DFT results

rhombohedral GeTe, biaxial ε_∥ = +1%, (0001) plane by DFT (PBEsol) => calculated electronic band gap 0.4 eV; vs expt.: unstrained GeTe (distorted rock salt, R3m): band gap 0.6 eV
ZrPtGe (F-43m, cubic), -3% axial strain in the [110] direction by SevenNet-l3i5 (machine-learned potential) => lowest q = 0 optical phonon frequency ν_opt (minus sign if imaginary) 167.4 1/cm
Bi2CuFeO6 (R3, rhombohedral) by r2SCAN+U => formation energy from the elements -1.3 eV per atom
CsCr2Cl6 (Fd-3m, cubic) by DFT (PBE) => largest local moment 3.08 μ_B, magnetisation μ_0M 0.32 T, magnitude of the spin polarization at the Fermi level 100 %, FM stabilisation energy against the most favourable competing order 25 meV per magnetic atom
BaHf2O5 (I4/mcm, tetragonal) by r2SCAN meta-GGA => formation energy from the elements -3.5 eV per atom
Sn2SiGeS4Se4 (C2, monoclinic) by DFT (PBEsol) => calculated smallest direct gap 1.657 eV
Mg2ScCr3Se8 (R-3m, rhombohedral) by r2SCAN meta-GGA => average volume per atom 23 A^3/atom
KLi2As (R-3m, rhombohedral) by r2SCANh => average volume per atom 24 A^3/atom
PtNiCu6 (P4/mmm, tetragonal), nickel-site zinc, on 1 of 4 sublattice sites by DFT-LDA (remark: doubtful: it includes the strain energy of another functional's geometry) => substitutional energy -0.6 eV
NiRu2Al (F-43m, cubic) by DFT (PBEsol) (remark: without LO-TO splitting) => highest optical phonon frequency at Γ 304 1/cm
ScV2B6 (R-3m, rhombohedral) by r2SCAN meta-GGA => density ρ 4.65 g/cc, atomization energy per atom 6.43 eV per atom, density of states at the Fermi level 0.30 per eV per atom
Cs2ClBr (P4/mmm, tetragonal), biaxial ε_∥ = +2.4%, (001) plane by DFT (PBEsol) => E(ε) − E(0) 4.086 meV atom⁻¹, mean in-plane normal stress in the tension-positive convention 0.863 GPa
Ba2N (R-3m, rhombohedral), +2.4% biaxial strain in (0001), no Poisson relaxation by DFT (PBE) => calculated electronic band gap 0.0 eV; vs expt.: unstrained Ba2N (R-3m): band gap 0 eV (metallic, no gap)
Ga2ScInN4 (R-3m) by PET-MAD-S 1.6 (machine-learned potential) => average lattice thermal conductivity at room temperature 4.999 W/m-K, lattice thermal conductivity perpendicular to the c axis at room temperature 5.558 W/m-K, κ_L,c(300 K) 3.880 W/m-K, mean phonon thermal conductivity κ_ph at room temperature, excluding phonon-isotope scattering 5.011 W/m-K
NbOCl2 (P2_1/c, monoclinic) by r2SCAN+rVV10 => density ρ 3.71 g/cc, energy relative to competing phases -36 meV atom⁻¹, atomization energy per atom 5.19 eV per atom
ScGaAlN3 (P3m1, trigonal) by DFT-LDA => elastic Debye temperature θ_D 867.5 K
TiGeSi (C2/c), (001) surface, 4.3 Å film by DFT (PBE) => near-Fermi-level density of states (DOS, window half-width ≈ 0.2 eV) 0.791 states/eV per atom
cubic SrTiO3 (Pm-3m, cubic) by DFT (PBE) => incompressibility 169 GPa; vs expt.: bulk modulus 168.6 GPa (pulse-echo ultrasonics at ambient conditions)
NdAuPb (P63mc) by r2SCAN+D3(BJ) => calculated electronic band gap 0.0 eV
AsSb3SeTe5 (Cm, monoclinic) by MACE-MPA-0+D3(BJ) (machine-learned potential) => average volume per atom 29 A^3/atom
AlGe2HTe (P3m1) by r2SCAN+rVV10 => net magnetization 0.0 Bohr magnetons per atom
tetragonal TlInSe2 by SCAN => calculated electronic band gap 0.9 eV; vs expt.: band gap 1.1 eV
Cs2AgAuCl6 (I4/mmm) by r2SCAN meta-GGA => effective mass of electrons 0.75 mₑ
Na4BaP2 (R-3m, rhombohedral) by evGW0 from r2SCAN => minimum vertical QP gap in eigenvalue-only self-consistent GW with fixed W (evGW0) 2.10 eV